Calculated properties

According to optPBE-vdW, Au₂HgSSeSiTe₂ (space group Cm) has a volume of 28.5 Å³ per atom. As measured, Cu6La4MnS10 (P-1) has a volume of 19.36 Å³/atom (diffraction). According to PBE+D3, Cu₆La₄MnS₁₀ (space group P-1) (remark: D3 may have made this false) has a volume of 18.6 Å³ per atom. According to PET-OMat-S (machine-learned potential), HgMgTe₄Zn₂ (space group P3m1) has a volume of 32.6 Å³ per atom. Experiment gives VTe2 (C2/m) a volume of 24.47 Å³/atom (diffraction). At the r2SCAN+rVV10 level, vanadium ditelluride (VTe₂) (space group P-3m1) shows a volume of 25.8 Å³ per atom. At the PBEsol level, Ga₃N₆Sc₂Y (space group P-3m1) shows a volume of 10.8 Å³ per atom. At the r2SCAN+rVV10 level, Al₂SeTh₂ (space group R-3m) shows a volume of 24.8 Å³ per atom. At the r²SCAN level, a random substitutional alloy of AgGaₓAl₁₋ₓO₂ (x = 0.633) (space group R-3m) shows a volume of 11.6 Å³ per atom. At the r²SCAN level, Ga₃Ni₂RhTi₃ (space group P-62m) shows a volume of 14.0 Å³ per atom. According to HSE06, L21 AlCo₂Mn (remark: doubtful) has a volume of 13.4 Å³ per atom. At the HSE06 level, Pb₈S₅SeTe₂ (space group P2/m) shows a volume of 28.8 Å³ per atom. Measurements on SnTa3 (Pm-3n) find a volume of 18.36 Å³/atom (diffraction). According to PBEsol, A15 SnTa₃ has a volume of 18.2 Å³ per atom. At the r2SCAN+rVV10 level, Ag₅Cl₈K (space group P-1) shows a volume of 23.4 Å³ per atom. At the r²SCAN level, InNaTe (space group Pnma) shows a volume of 31.6 Å³ per atom. According to r²SCAN, ReRuB2 (space group P-6m2) has a volume of 10.3 Å³ per atom. At the rev-vdW-DF2 level, CdGeBr4 (space group C2/m) shows a volume of 29.3 Å³ per atom. At the HSE06 level, Cd₂Pb₂S₃Te (space group Cm) (+1.6% uniaxial deformation along [010]) shows a volume of 26.4 Å³ per atom.